At the r2SCAN level, VYSb3 (Pbcm) shows an electrons per atom (filled shells, Y 4d) of 2.1, a band centre from the Fermi level (filled shells, Y 4d) of -2.82 eV, an electrons per atom (filled shells, V 3d) of 4.0, a band centre from the Fermi level (filled shells, V 3d) of -1.49 eV, an electrons per atom (filled shells, Sb 5s) of 1.6 and a band centre from the Fermi level (filled shells, Sb 5s) of -9.52 eV.
According to r2SCAN, a (0001) slab of Re4TiN3 (P-6m2) has a work function of 5.80 eV.
At the r2SCAN level, a (100) slab of Ag2GeO3 (Cmc21) shows a surface energy of 0.36 J/m2.
At the r2SCAN level, Ag3CuS2 (I41/amd) shows a volume of 18.4 Å³/atom. In the lab, it shows a volume of 18.41 Å³/atom (diffraction).
According to r2SCAN, Cu3SeS (Ama2) has an interband ε2 (3 eV) of 2.9 and an interband ε2 (5 eV) of 6.4.
At the r2SCAN+U+rVV10 level, TiAl2I6Br2 (C2/m) shows an energy above hull of 0.0 meV/atom, a density of 4.09 g/cm³ and a formation energy with spin-orbit coupling of -0.928 eV/atom.
At the r2SCAN level, MgNiPt2 (P4/mmm) shows a reflectance (450 nm) of 53 %, a reflectance (550 nm) of 60 %, a reflectance (633 nm) of 67 % and a reflectance (650 nm) of 67 %.
According to optB88-vdW, Sn2GaAlZn4Ba2 (Amm2) (remark: doubtful: it includes the strain energy of another functional's geometry) has a formation energy of -0.39 eV/atom.
At the r2SCAN+rVV10 with HSE06 band edges level, a GaS/PbFI heterobilayer shows an electron barrier from the lower sheet into the upper of 0.634 eV.
According to r2SCAN+U, serrabrancaite (MnPO4·H2O) (remark: without LO-TO splitting) has a highest zone-center phonon of 3319 cm-1.
At the r2SCAN level, Ga2Ru3Zr2 (C2/m) shows an absorption of a small sphere in water (400 to 700 nm) of 9.1 μm²/μm³ and an absorption of a small sphere in water (700 to 1350 nm) of 4.3 μm²/μm³.
At the r2SCAN level, Cu4MgCa2Ge3 (P-4m2) shows a plasma frequency of 4.98 eV, a rms Fermi velocity of 6.49 ×10⁵ m/s, a resistivity times mean free path of 13.7 ×10⁻¹⁶ Ω m², a lowest plasma frequency of 4.87 eV, a highest plasma frequency of 5.04 eV and a resistivity times mean free path along best axis of 13.2 ×10⁻¹⁶ Ω m².
According to HSE06, Sn2ULi3Se6 (C2/m) has a calculated least direct gap of 1.20 eV.
According to HSE06, ZrBiO4 (P-1) has a calculated least direct gap of 2.26 eV and a calculated band gap with spin-orbit coupling of 2.26 eV.
According to DD-PBE0, AlB4N5 (R3m) (+1% (0001) biaxial strain) has a calculated smallest direct gap of 6.029 eV.
According to r2SCAN, Ca3N4 (C2/m) has an electrons per atom (filled shells, N 2p) of 4.0 and a band centre from the Fermi level (filled shells, N 2p) of -3.31 eV.